Simulation summary

Task: estimate the PBEsol+DMFT result for CaCoSn (P4/nmm).
Answer: electronic heat capacity coefficient γ 16.266 mJ/(mol K²)

Q: What does PBEsol give for LaAgOS (P4/nmm)?
A: The lowest optical phonon at the zone centre (negative if imaginary) is 41.40 cm⁻¹, the mean linear thermal expansion coefficient at 300 K is 16.10 10⁻⁶/K, the mean Grüneisen parameter at 300 K is 1.880, the heat capacity at constant pressure at 300 K is 93.08 J/(mol K) and the entropy at 298.15 K is 131.64 J/(mol K).

Task: estimate the r2SCAN result for NbS (P-6m2).
Answer: energy above hull 83 meV/atom, cohesive energy 5.76 eV/atom, states at Fermi level 0.63 per eV per atom, unenhanced Sommerfeld coefficient 2.98 mJ/(mol K²) and density 6.64 g/cm³

Task: estimate the r2SCAN result for Sc2TiSnN (P4/mmm).
Answer: energy above hull 63 meV/atom, cohesive energy 5.35 eV/atom, states at Fermi level 0.44 per eV per atom, unenhanced Sommerfeld coefficient 5.25 mJ/(mol K²), density 5.36 g/cm³ and formation energy with spin-orbit coupling -1.189 eV/atom

Q: What does r2SCAN give for MgTiZn3 (P-1)?
A: The energy above hull is 139 meV/atom, the cohesive energy is 2.25 eV/atom, the states at Fermi level is 0.44 per eV per atom, the unenhanced Sommerfeld coefficient is 5.20 mJ/(mol K²) and the density is 5.64 g/cm³.

Q: What does PBEsol + spin-orbit coupling give for C15 LaPt2 (Fd-3m)?
A: The electron phonon coupling lambda is 0.23, the three lowest branches share of lambda is 24 %, the superconducting temperature is 0.00 K, the superconducting temperature anisotropic is 0.00 K, the Sommerfeld coefficient with phonon enhancement is 3.1 mJ/(K² mol of formula units) and the states of both spins at Fermi level is 0.36 per eV per atom.
In experiments on it, the superconducting temperature is 0.46 K and the Sommerfeld coefficient is 1.17 mJ/(mol K²) (low-temperature heat capacity).

Task: estimate the PBEsol+DMFT result for Fe6AlGe2 (P-62m).
Answer: electronic heat capacity coefficient γ 199.08 mJ/(mol K²)

Task: estimate the PBEsol+DMFT result for the (100) surface of LaRhAsO (P4/nmm) (6.1 Å thick layer).
Answer: electronic heat capacity coefficient γ 4.480 mJ/(mol K²)

Q: What does PBEsol give for KCdSb (P4/nmm)?
A: The lowest optical phonon at the zone centre (negative if imaginary) is 36.37 cm⁻¹, the mean linear thermal expansion coefficient at 300 K is 24.06 10⁻⁶/K, the thermal expansion coefficient across the c axis at 300 K is 22.61 10⁻⁶/K, the thermal expansion coefficient along the c axis at 300 K is 26.96 10⁻⁶/K, the mean Grüneisen parameter at 300 K is 1.370 and the heat capacity at constant pressure at 300 K is 75.60 J/(mol K).

Task: estimate the r2SCAN result for Pd12Cu6Sn (R-3).
Answer: energy above hull 31 meV/atom, cohesive energy 4.15 eV/atom, states at Fermi level 0.54 per eV per atom, unenhanced Sommerfeld coefficient 24.1 mJ/(mol K²), density 10.95 g/cm³ and formation energy with spin-orbit coupling -0.159 eV/atom

Q: What does r2SCAN give for ScZrGe2 (Amm2)?
A: The energy above hull is 3 meV/atom, the cohesive energy is 5.25 eV/atom, the states at Fermi level is 0.35 per eV per atom, the unenhanced Sommerfeld coefficient is 3.32 mJ/(mol K²) and the density is 6.18 g/cm³.

Task: estimate the r2SCAN result for C15 CaNi2 (Fd-3m).
Answer: energy above hull 0.0 meV/atom, cohesive energy 3.92 eV/atom, states at Fermi level 0.74 per eV per atom, unenhanced Sommerfeld coefficient 5.22 mJ/(mol K²) and density 5.80 g/cm³
Measurements on CaNi2 (Fd-3m) find a Sommerfeld coefficient of 18 mJ/(mol K²) (by relaxation calorimetry, on a single crystal).

Q: What does PBEsol give for alpha-quartz SiO2 (P3221) (pressure: 4.5 GPa)?
A: The entropy at 298.15 K is 41.34 J/(mol K).
Experiment gives SiO2 (alpha quartz, P3121) at ambient pressure a standard entropy of 41.84 J/(mol K).

Q: What does r2SCAN give for Y2CoGaC (P4/mmm)?
A: The energy above hull is 60 meV/atom, the cohesive energy is 5.15 eV/atom, the states at Fermi level is 0.51 per eV per atom, the unenhanced Sommerfeld coefficient is 6.05 mJ/(mol K²) and the density is 5.77 g/cm³.

Q: What does r2SCAN give for Sr3BCNCl2 (Pnma)?
A: The vibrational entropy (50 K) is 24.8 J/(mol K), the vibrational entropy (100 K) is 78.4 J/(mol K), the vibrational entropy (200 K) is 168.8 J/(mol K), the vibrational entropy (298 K) is 232.0 J/(mol K), the vibrational entropy (600 K) is 356.0 J/(mol K) and the vibrational entropy (1000 K) is 452.8 J/(mol K).

Task: estimate the PBEsol+DMFT result for Cr4Ga (I4/m).
Answer: electronic heat capacity coefficient γ 11.590 mJ/(mol K²)

Q: What does PBEsol give for AsB3O6 (C2)?
A: The lowest optical phonon at the zone centre (negative if imaginary) is 126.3 cm⁻¹, the mean electronic relative permittivity is 3.224, the mean linear thermal expansion coefficient at 300 K is 7.423 10⁻⁶/K, the mean Grüneisen parameter at 300 K is 0.379, the heat capacity at constant pressure at 300 K is 140.8 J/(mol K) and the entropy at 298.15 K is 135.9 J/(mol K).

Q: What does PBEsol+DMFT give for rutile RuO2?
A: The electronic heat capacity coefficient γ is 13.647 mJ/(mol K²).
In the lab, it shows a Sommerfeld coefficient of 5.13 mJ/(mol K²) (from 1.1 to 10 K, from the heat capacity, on a single crystal).

Task: estimate the r2SCAN+rVV10 result for Ca3MgSe4 (P4/mmm).
Answer: vibrational entropy (50 K) 28.8 J/(mol K), vibrational entropy (100 K) 97.6 J/(mol K), vibrational entropy (200 K) 208.0 J/(mol K), vibrational entropy (298 K) 281.6 J/(mol K), vibrational entropy (600 K) 417.6 J/(mol K) and vibrational entropy (1000 K) 518.4 J/(mol K)

Task: estimate the PBEsol+DMFT result for RhCu7 (P2/m).
Answer: electronic heat capacity coefficient γ 10.216 mJ/(mol K²)

Task: estimate the r2SCAN+rVV10 result for KAl2(PO4)2(OH)·4H2O (Pba2).
Answer: isochoric heat capacity (50 K) 40 J/(mol K), isochoric heat capacity (100 K) 124 J/(mol K), isochoric heat capacity (200 K) 262 J/(mol K), isochoric heat capacity (298 K) 351 J/(mol K), isochoric heat capacity (600 K) 494 J/(mol K) and isochoric heat capacity (1000 K) 567 J/(mol K)

Q: What does r2SCAN give for Sc2PdPt9 (P4/mmm)?
A: The energy above hull is 6 meV/atom, the cohesive energy is 6.03 eV/atom, the states at Fermi level is 0.93 per eV per atom, the unenhanced Sommerfeld coefficient is 26.4 mJ/(mol K²), the density is 17.35 g/cm³ and the formation energy with spin-orbit coupling is -0.729 eV/atom.

Q: What does r2SCAN give for LaPd3Ge2 (C2/m)?
A: The energy above hull is 0.0 meV/atom, the cohesive energy is 4.83 eV/atom, the states at Fermi level is 0.44 per eV per atom, the unenhanced Sommerfeld coefficient is 6.24 mJ/(mol K²) and the density is 9.01 g/cm³.

Task: estimate the r2SCAN result for MoNi2Pd6 (C2/m).
Answer: energy above hull 81 meV/atom, cohesive energy 4.39 eV/atom, states at Fermi level 1.03 per eV per atom, unenhanced Sommerfeld coefficient 21.78 mJ/(mol K²) and density 11.2 g/cm³

Q: What does r2SCAN give for CeMgNi4 (F-43m)?
A: The energy above hull is 0.0 meV/atom, the cohesive energy is 4.38 eV/atom, the states at Fermi level is 0.28 per eV per atom, the unenhanced Sommerfeld coefficient is 3.96 mJ/(mol K²) and the density is 7.86 g/cm³.

Task: estimate the r2SCAN result for Co21Ge2B6 (Fm-3m).
Answer: heat capacity at constant pressure at 300 K 652 J/(mol K), specific heat at 300 K 0.450 J/(g K) and electrons part of heat capacity 20 J/(mol K)

Q: What does r2SCAN give for V3Co7 (C2/m)?
A: The energy above hull is 83 meV/atom, the cohesive energy is 4.72 eV/atom, the states at Fermi level is 0.69 per eV per atom, the unenhanced Sommerfeld coefficient is 16.4 mJ/(mol K²) and the density is 8.57 g/cm³.

Task: estimate the PBEsol result for TaCu2Al (P4/mmm).
Answer: lowest optical phonon at the zone centre (negative if imaginary) 133.7 cm⁻¹, mean linear thermal expansion coefficient at 300 K 10.70 10⁻⁶/K, mean Grüneisen parameter at 300 K 1.868, heat capacity at constant pressure at 300 K 96.04 J/(mol K) and entropy at 298.15 K 129.72 J/(mol K)

Q: What does PBEsol+DMFT give for CoPd3Ni3 (R3m)?
A: The electronic heat capacity coefficient γ is 102.62 mJ/(mol K²).

Q: What does r2SCAN give for Hf2ZrC2 (R-3m)?
A: The isochoric heat capacity (50 K) is 20.5 J/(mol K), the isochoric heat capacity (100 K) is 50.0 J/(mol K), the isochoric heat capacity (200 K) is 81.5 J/(mol K), the isochoric heat capacity (298 K) is 99.0 J/(mol K), the isochoric heat capacity (600 K) is 117.0 J/(mol K) and the isochoric heat capacity (1000 K) is 122.0 J/(mol K).

Q: What does r2SCAN+rVV10 give for GeSe2 (Ibam)?
A: The vibrational entropy (50 K) is 23.4 J/(mol K), the vibrational entropy (100 K) is 50.4 J/(mol K), the vibrational entropy (200 K) is 90.3 J/(mol K), the vibrational entropy (298 K) is 117.6 J/(mol K), the vibrational entropy (600 K) is 168.0 J/(mol K) and the vibrational entropy (1000 K) is 205.8 J/(mol K).
In experiments on GeSe2 (phase not stated), the standard entropy is 112.6 J/(mol K) (298.15 K).

Task: estimate the r2SCAN, harmonic, at constant volume result for ZrNb5C4 (C2/m).
Answer: harmonic heat capacity at 298 K by r2SCAN 191 J/(mol K)